Computed values

optB88-vdW run on AgLi2LaBi2 in P-3m1 finished: mean atomic volume = 24.4 Å³ per atom
r2SCAN run on PdAg2Au3 in Fddd finished: CIE 1976 lightness = 82, CIELAB a* = 1, CIE b* = 9, chroma in the CIE L*a*b* colour space = 9
r2SCAN run on SrNi2Ge2 in I4/mmm finished: absorption cross section per unit volume of a small sphere in water from 400 to 700 nm = 22 μm²/μm³, absorption cross section per unit volume of a small sphere in water from 700 to 1350 nm = 11 μm²/μm³
r²SCAN+rVV10 run on KLu5S8 in C2/m finished: NN Lu–S separation = 2.60 Å, NN K–S separation = 3.45 Å
PBEsol run on CrRh5 in P-62m, (10-10) surface, 8.0 Å film finished: electron work function = 4.64 eV
r²SCAN with hybrid band edges run on a-GaNdO3 gate dielectric on Si (remark: a learned potential made the glass; this method failed its lab check; 4f levels left out) finished: ΔEc (GaNdO3 relative to Si) = 1.195 eV, ΔEv (barrier for holes) = 2.85 eV
PET-OMat-S+D3(BJ) (machine-learned potential) run on C2H6Zn in P21/c, at 4 GPa (remark: without LO-TO splitting) finished: maximum zone-center phonon frequency (no LO-TO splitting) = 3100 cm⁻¹
HSE06 run on V4O5F7 in P1 finished: computed electronic band gap = 2.62 eV
r²SCAN with HSE06 band edges run on beta-trisilicon tetranitride, Ti substitutional on Si finished: zero-phonon line for hole capture in charge state -1 = 3.90 eV, Franck–Condon shift for hole capture at charge -1 = 0.76 eV, mean phonon energy ħω for hole capture at q = -1 = 103 meV, lower bound on the Huang–Rhys factor S for hole capture in charge state -1 = 7.4, classical activation energy for non-radiative capture of a hole by the defect with charge -1 = 3.27 eV, emission peak energy for radiative hole capture in charge state -1 = 3.14 eV
r²SCAN+rVV10 run on Pnnm RuSb2(110) on a Pnma LaScO3(100) substrate finished: ideal work of separation (W_sep) = 0.65 J m-2, smallest cross-interface atomic separation = 2.12 Å, interfacial dipole = 0.93 eV
r2SCAN run on ordered Ga0.5Al0.5O in R-3m finished: density ρ = 5.19 g/cc, E_hull (compound itself excluded from the hull) = 97 meV/atom, cohesive energy per atom = 5.44 eV atom⁻¹, DOS(EF) = 0.01 per eV per atom
r²SCAN+D3(BJ) run on indium monobismuthide in P4/nmm finished: mean atomic volume = 30.6 Å³ per atom [measured: volume 29.88 Å³/atom (diffraction)]
LDA+SOC run on D019 Ni3Sn, +1.6% biaxial strain in the (0001) plane finished: computed electronic band gap = 0.00 eV [measured: unstrained Ni3Sn (P63/mmc): band gap 0 eV (metallic, no gap)]
r2SCAN run on Pd2Ga3 in P-3m1 finished: compression modulus = 119 GPa
r2SCAN run on Sr2Pd2O5 in P21/c finished: mean atomic volume = 13.6 Å³ per atom
PBEsol run on TaNbSiC3 in P3m1 finished: DOS near EF (about ±0.2 eV) = 0.493 states/eV per atom, G_VRH = 66.28 GPa, aggregate Young's modulus Y (VRH) = 179.9 GPa, elastic stiffness constant C11 = 352.2 GPa, elastic stiffness constant C12 = 122.4 GPa, elastic stiffness constant C13 = 138.8 GPa
r2SCAN run on YRhPd2B in P4/mmm finished: CIE 1976 lightness = 78, CIELAB a* = -4, CIE b* = 2, chroma in the CIE L*a*b* colour space = 4
r2SCAN run on barium metasilicate in P-1 finished: G = 25.0 GPa, E = 66.5 GPa, Poisson's ratio = 0.33, density ρ = 4.37 g/cc, bulk modulus −V(∂P/∂V) = 64.6 GPa, universal anisotropy index A^U = 1.6 [measured: BaSiO3 (P212121): density 4.4 g/cm³]
r2SCAN run on Ni2HfGe2 in I4/mmm finished: room-temperature resistivity = 19.7 uOhm cm
r2SCAN run on Zr2GeTe in R3m finished: √⟨v_F²⟩ = 3.03 10⁵ m/s, Drude plasma frequency for E ∥ a = 1.05 eV, ħω_p,b = 1.05 eV, ħω_p,c = 0.74 eV
r²SCAN+rVV10 run on AgAlGeTe4 in I-4 finished: me* (DOS) = 0.40 m_e, conduction band effective density of states Nc at 300 K = 6.3e+18 per cm³, gap to the next-higher conduction band = 1.43 eV, valence-band hole effective mass = 0.48 m_e, effective hole mass for density of states calculations = 1.1 m_e, effective density of states in the valence band at 300 K = 2.8e+19 per cm³
r²SCAN+rVV10 with HSE06 band edges run on Pm-3m CoAl(100) deposited on P21/c ZnAs2(100) (remark: this method failed a lab check: a barrier's change between two metals on one substrate) finished: φBn = 0.24 eV, φBp = 0.64 eV
vdW-DF3-opt1 run on ZnSnP2 in P-4m2, -1% biaxial strain in the (001) plane finished: mean atomic volume = 22.2 Å³ per atom
PBEsol, at the ground state's structure run on RbGdO2 in R-3m finished: estimated depth of the Ce³⁺ 5d level below the conduction band edge = 0.23 eV
r2SCAN run on lanthanum dimolybdate in P1 (remark: signs depend on the cell's orientation) finished: r33 = 1.03 pm/V, r62 = -1.02 pm/V, r53 = -0.71 pm/V, r32 = -0.58 pm/V, r61 = 0.52 pm/V, r51 = 0.06 pm/V
PET-OMAD-S (machine-learned potential) run on Zr2MoAu in P4/mmm finished: mean atomic volume = 18.7 Å³ per atom
RS-DDH run on LiO2Br in P42/ncm, on the lattice of LiO2Cl finished: computed electronic band gap = 3.62 eV
r²SCAN+rVV10 with HSE06 band edges run on P21/c Pd7Se2(001) deposited on I-42d CuAlS2(110) (remark: this method failed a lab check: a barrier's change between two metals on one substrate) finished: φBn = 1.97 eV, φBp = 1.16 eV
r²SCAN+rVV10 shifted to the HSE06 gap run on LaMgGeBr in R-3m finished: index of refraction at 589 nm for light polarized perpendicular to the c-axis = 4.20, refractive index along the c axis at 589 nm = 4.28
r2SCAN run on Sc6ZnSb2 in P-62m finished: EFG Vzz (Zn) = -2.52 ×10²¹ V/m², ηQ(Zn) = 0.00, absolute value of eQV_zz/h at the zinc nucleus = 7.45 MHz, highest Zn NQR frequency = 2.23 MHz, EFG Vzz (Sb) = 1.22 ×10²¹ V/m², ηQ(Sb) = 0.00
r2SCAN run on LaCuZn3 in Cmcm finished: bare Drude plasma energy = 4.10 eV, lowest unscreened intraband plasma energy over electric-field directions = 3.62 eV, lowest plasmon excitation energy = 12.31 eV, plasmonic figure of merit −ε′/ε″ at 633 nm = 0.59, solar absorptance αs (opaque) = 31 %, daylight transmission at 10 nm thickness = 30 %
r2SCAN run on NiIn2 in Fm-3m finished: G = 40 GPa, E = 104 GPa